Calculations on RbNaZrBr6 (P-31c) with HSE06 yield a computed band gap E_g of 4.15 eV. With r²SCAN+U shifted to the HSE06 gap, we obtain for Na4Fe3AlO8 (P1) an index of refraction at 589 nm for light polarized 17° from the c-axis of 1.79, a refractive index at 589 nm in a direction 13° from the a axis of 1.80 and a n(589 nm) at 21° from the b axis of 1.81. With r²SCAN+D4, we obtain for CaZnSSe (P-4m2) a V/N of 26.3 Å³/atom. Calculations on Fe2Co (P-3m1) with r2SCAN yield a d(log moment)/d(log volume) of 0.46 and a bulk modulus −V(∂P/∂V) of 197 GPa. Calculations on Rb5Np2Cl12 (P-1) with r²SCAN+U yield an unscreened plasma frequency of 0.13 eV, a square root of the mean-square Fermi velocity of 0.21 ×10⁵ m/s, a bulk resistivity × electron mean free path of 709 ×10⁻¹⁶ Ω m², a plasma frequency along the direction where it is lowest of 0.03 eV, a maximum plasma energy ħω_p of 0.19 eV and a ρ_0λ along the best axis of 353 ×10⁻¹⁶ Ω m². Calculations on Ca2Zn4GaAl3 (P-4m2) with r2SCAN yield a λ at the reflectance dip of 740 nm and a R at the reflectance dip of 47 %. Calculations on ZrW2O8 (zirconium tungstate) (C2/c) with r2SCAN yield a hole polaron level above the VBM of 2.05 eV and a self-trapping energy E_ST of a hole of 0.659 eV. With HSE06, we obtain for iridarsenite (iridium diarsenide) (P21/c) a V/N of 17.4 Å³/atom. Experimentally, IrAs2 (P21/c) has a volume of 17.34 Å³/atom (diffraction). Calculations on Sr7HgSc16Se32 (C2/m) with HSEsol yield a computed band gap E_g of 1.31 eV. Calculations on P-6m2 NbN(10-10) on Fm-3m Cs2PtCl6(100) with r²SCAN+rVV10 with HSE06 band edges (remark: this method failed a lab check: a barrier's change between two metals on one substrate) yield an n-type Schottky barrier of 2.13 eV and a p-type Schottky barrier of 1.03 eV. Calculations on Mg4IrSn (P-1) with r2SCAN yield a computed band gap E_g of 0.00 eV. With r²SCAN+SOC, we obtain for CrSn2 (I4/mmm) a D(E) averaged from about 0.2 eV below to about 0.2 eV above E_F of 0.199 states/eV per atom. With r2SCAN, we obtain for Y2Sc2Ge2C (I4/mmm) a stiffness coefficient c11 of 216 GPa, a stiffness coefficient c12 of 36.1 GPa, a stiffness coefficient c13 of 33.9 GPa, a stiffness coefficient c33 of 188 GPa, a stiffness coefficient c44 of 55.4 GPa and a stiffness coefficient c66 of 78.0 GPa. Calculations on Mg2AsN3 (Cmc21) with PBEsol yield a hole effective mass m_h* harmonically averaged over directions of 1.288 mₑ, a G_VRH of 70.47 GPa, an E_VRH of 180.1 GPa, a VRH Poisson's ratio of 0.278 and a speed of sound (longitudinal, polycrystalline) of 7.754 km s⁻¹. Calculations on Sc4RhPd3 (P4/mmm) with r2SCAN yield a resistivity–mean free path product along the worst axis of 10.2 ×10⁻¹⁶ Ω m². Calculations on C12H22CdCl2N4S2 (P-1) with r²SCAN+rVV10 yield a m_h at 2° to [100] of 4.6 mₑ and a m*_h (11° off [01−1]) of 36 mₑ.